{"compound": "C14 ZrAl2", "space_group": "P63/mmc", "experiment": "melting point = 1922 K", "method": "PET-MAD corrected by r²SCAN, by thermodynamic integration", "melting point [K]": 2069, "heat of fusion by a potential corrected by DFT [kJ/mol]": 108.0, "change of volume on melting by a potential corrected by DFT [%]": 9.9}
{"compound": "Al2Y", "space_group": "No. 227", "experiment": "melting point = 1758 K", "method": "PET-MAD corrected by r²SCAN, by thermodynamic integration", "melting point [K]": 1850, "heat of fusion by a potential corrected by DFT [kJ/mol]": 91.8, "change of volume on melting by a potential corrected by DFT [%]": 12.4}
{"compound": "In2SrO4", "space_group": "No. 62", "method": "PET-MAD corrected by r²SCAN, by thermodynamic integration", "melting point [K]": 1813, "heat of fusion by a potential corrected by DFT [kJ/mol]": 133.7, "change of volume on melting by a potential corrected by DFT [%]": 16.3}
{"compound": "HfAc2SrO6", "space_group": "No. 14", "method": "PET-MAD corrected by r²SCAN, by thermodynamic integration", "melting point [K]": 1844, "heat of fusion by a potential corrected by DFT [kJ/mol]": 148, "change of volume on melting by a potential corrected by DFT [%]": 9.3}
{"compound": "Al3Zr2", "space_group": "No. 43", "experiment": "melting point = 1868 K (incongruent)", "method": "PET-MAD corrected by r²SCAN, by thermodynamic integration", "melting point [K]": 1952, "heat of fusion by a potential corrected by DFT [kJ/mol]": 142.5, "change of volume on melting by a potential corrected by DFT [%]": 5.2}
{"compound": "Hf2SrBaO6", "space_group": "No. 51", "method": "PET-MAD corrected by r²SCAN, by thermodynamic integration", "melting point [K]": 2584, "heat of fusion by a potential corrected by DFT [kJ/mol]": 330, "change of volume on melting by a potential corrected by DFT [%]": 27.3}
{"compound": "M-fergusonite TaDyO4", "method": "PET-OMat corrected by r²SCAN, by thermodynamic integration", "melting point [K]": 2198, "heat of fusion by a potential corrected by DFT [kJ/mol]": 116.4, "change of volume on melting by a potential corrected by DFT [%]": 11.1}